[r2SCAN+rVV10] C8H20N2O2S (space group C2/c): convex hull distance ΔE_hull = 117 meV atom⁻¹, cohesive energy Ec = 4.12 eV per atom, ρ_calc = 1.27 g/cc
[HSE06] BaCuTeF (space group P4/nmm): theoretical energy band gap = 1.90 eV [experimental value: band gap 2.3 eV]
[HSE06] ordered inverse spinel magnesium gallate (space group P4_122), F at the O position, 8d site (0.01, 0.26, 0.75) (remark: further charges may be stable): (0/1+) charge transition level above the VBM = 4.71 eV, donor ionization energy (0/1+) = 0.04 eV
[r2SCAN+rVV10] Ba4SeS3 (space group P2/m): Pugh's ratio B/G = 1.92, compressional wave velocity = 4.01 km/s, transverse sound velocity = 2.22 km/s, average speed of sound = 2.47 km/s, TD = 230 K, minimal lattice thermal conductivity (k_min) = 0.46 W/m-K